Simulation summary

We ran DFT-PBE on ErLiSn (space group #186) and found that its cell volume per atom is 22.7 Å3/atom.

We ran DFT-PBEsol on Ba₃CdO₆Sr₂ (space group #47) (remark: doubtful) and found that its formation energy per atom is -2.36 eV per atom.

We ran DFT-r2SCAN on YCH (space group #12) and found that its volumetric mass density is 4.34 g/cm³, its energy above the convex hull of competing phases is 1 meV per atom, its cohesive energy (E_coh) is 5.30 eV per atom and its density of states at the Fermi energy is 0.21 per eV per atom.

We ran GFN1-xTB (tight binding) on PtS (space group #131) (-3% biaxial strain in the (100) plane) and found that its cell volume per atom is 18.4 Å3/atom. In the lab, unstrained PtS (P42/mmc) shows a volume of 18.36 Å³/atom (diffraction).

We ran HSE06@PBE on an atomically thin sheet of Ag₂Cl₆Re (space group #148) (2 layers) and found that its calculated bandgap is 2.45 eV.

We ran r2SCAN+rVV10 on BeFH (space group #5) and found that its volumetric mass density is 1.76 g/cm³, its energy above the convex hull of competing phases is 26 meV per atom and its cohesive energy (E_coh) is 4.15 eV per atom.

When a (110)-oriented film of CdMgScSr (about 8 Å thick, with Ca for the outermost Sr) is calculated with DFT-PBEsol, the DOS near EF (about ±0.2 eV) is 1.197 states/eV per atom.

We ran DFT-HSE06 on ferroelastic O₈P₂Pb₃ and found that its calculated smallest direct gap is 5.01 eV and its calculated band gap with SOC is 4.42 eV.